Computed values

Crystal  Space group  Case  Method  Remark  Calculated band-gap energy [eV]  lab value
CrTi2O5  Cc, #9  -  r²SCAN+U  -  0.81  -
In4P3Sb  I-42m, #121  -  HSEsol  -  0.88  -
Y2Ir2Al  Immm, #71  -  PBEsol  -  0.00  -
Sc4AlInN6  C2/m, #12  -  rVV10  -  0.94  -
BAs  Fmm2, #42  -  PBE  doubtful: the gap is so narrow that the bands may be crossed or inverted  0.11  BAs (cubic (zinc blende), F-43m): band gap 1.82 eV (single crystal, 300 K, UV-visible absorption)
rock-salt BaO  Fm-3m  -  HSE06  -  3.25  band gap 4.2 eV (single crystal)
AgAlO2  I-42d, #122  -  HSE06  -  2.32  AgAlO2 (Pna21): optical gap 2.8 eV (give or take 0.1, at an unstated temperature, by diffuse reflectance, on a powder)
(H3O)UVO6  P21/c, #14  -  r²SCAN+rVV10  -  2.42  -
B2 YZn  Pm-3m  -2% biaxial strain in the (001) plane  PBE  -  0.00  unstrained YZn (Pm-3m): band gap 0 eV (a metal, no gap)
CaSc2ZrO6  R3  -  HSE06  -  6.22  -
In2Ga4O9  C2/m, #12  start: r²SCAN  GW (G₀W₀@r²SCAN)  -  4.21  -
Pb(OH)2  P-3m1, #164  -  HSE06  -  2.15  -
zircon-type ScAsO4  I41/amd, #141  -  PBE  -  3.70  -
rock-salt MgSe  -  +3% uniaxial strain along [110], other dimensions held  RPBE+D3+SOC  -  1.55  unstrained MgSe (zinc blende, F-43m): band gap 4.05 eV (300 K)
coloradoite (HgTe)  -  -  PBEsol0  -  0.51  band gap 0.0 eV (300 K)
RuSi4P4  P21, #4  -  HSE06  -  1.80  RuSi4P4 (P1): band gap 1.9 eV (powder, diffuse reflectance)
antifluorite Li2S  Fm-3m, #225  -  HSE06@PBE  -  4.32  -
Cs3Tl(TeO3)2  P3m1, #156  -  HSE06  -  3.32  -
LiSiO  P-3m1, #164  -  HSE06  -  0.00  -
NaInS2  R-3m, #166  +2% biaxial strain in the (0001) plane  HSE06@PBE  -  2.81  unstrained NaInS2 (R-3m): band gap 2.3 eV
ScGa2YN4  Cmmm, #65  -  PBEsol  -  0.00  -
Al2TeSe4  I4/m, #87  -  r²SCAN+rVV10  -  1.69  -
MgAuSb  F-43m, #216  -  PBEsol  -  0.00  -
antifluorite Li2Se  Fm-3m, #225  +1.6% uniaxial strain along [001]  HSE06@PBE  -  3.74  -